| formula | symmetry | case | functional | remark | result | experiment |
|---|---|---|---|---|---|---|
| boron nitride (BN) | R3m, rhombohedral | - | HSE | - | V/N 10.9 Å3/atom | BN (F-43m): volume 5.91 Å³/atom (diffraction) |
| perovskite potassium magnesium trifluoride | - | at 9 GPa | GGA-PBE | - | V/N 12.2 Å3/atom | KMgF3 (Pm-3m) at ambient pressure: volume 12.70 Å³/atom (diffraction) |
| PtRb$_2$H$_4$ | I4/mmm, tetragonal | - | HSE | - | calculated bandgap energy 3.62 eV | - |
| iron sesquioxide (Fe$_2$O$_3$) | C2/m, monoclinic | - | r2SCAN+U | - | volume magnetization μ$_{0M}$ 0.27 T | Fe2O3 (γ (maghemite)): saturation magnetisation 0.52 T (saturation) |
| TlPdRbH$_2$ | P-6m2, hexagonal | - | r2SCAN+rVV10 | - | theoretical density 6.11 g/cm^3; energy relative to the most stable decomposition products 85 meV per atom; atomisation energy per atom 2.66 eV atom⁻¹; Fermi-level density of states 0.16 per eV per atom | - |
| hcp cadmium metal | P6$_3$/mmc, hexagonal | at 4 GPa | GGA-PBEsol | doubtful: the cell's symmetry or starting geometry may have kept it from a lower structure | V/N 19.6 Å3/atom | Cd (P63/mmc) at ambient pressure: volume 21.59 Å³/atom (diffraction) |
| SrGeN$_2$ | I-42d, tetragonal | - | r²SCAN | - | V/N 14.3 Å3/atom | - |
| AlTiPr$_2$O$_6$ | R-3, rhombohedral | - | GGA-PBE | - | largest local magnetic moment (spin contribution) 2.126 μB | - |